First-principles data

Compound	Symmetry	System	measured	Theory	Remark	Mean atomic volume [Å^3/atom]
CrB-type strontium monogermanide	-	-	volume = 28.46 Å³/atom (diffraction)	r²SCAN	-	29
matlockite-type SrClF	P4/nmm	-	volume = 19.74 Å³/atom (diffraction)	r2SCAN+rVV10	-	19
MnScThO₅	P1̄	-	-	r2SCAN+U	-	12
Sr₂In₂O₂Te₃	C2/m	-	-	HSE06	-	26
C₉H₈Br₂O₃	P2₁	-	volume = 11.20 Å³/atom (100 K, diffraction)	r2SCAN+rVV10	-	11
rosiaite (lead metaantimonate)	-	(0001) in-plane biaxial strain of -3%	unstrained PbSb2O6 (P-31m): volume = 14.54 Å³/atom (diffraction)	GGA-PBEsol	-	14
WMo₂Co	R3̄m	-	-	PET-OMat-S (machine-learned potential)	-	15
YCo₂Sn	Fm3̄m	-	-	MACE-MPA-0 (machine-learned potential)	-	17
Li₂RuBr₆	P3̄1m	-	-	r2SCAN+D3(BJ)-ATM	-	25
K₂NaTaO₈	I4̄2m	-	-	MACE-MPA-0+D3(BJ) (machine-learned potential)	doubtful: it relaxed to a cell whose proportions differ from the given one's by over 8%	15
BiSiTe3	R-3	-	-	HSE06+D3	-	31
Sc₆In₂N	Fm3̄m	-	-	r²SCAN	-	20
Cd₃Ga₂Ti₃O₁₂	P1	-	-	r2SCANh	-	11
La₆BiAs₂S₃	C2/m	-	-	r2SCAN+rVV10	-	28
tungsten semicarbide (W₂C)	Pbcn	-	-	GGA-PBEsol	-	12
WCu₄	C2/m	-	-	GGA-PBEsol	-	13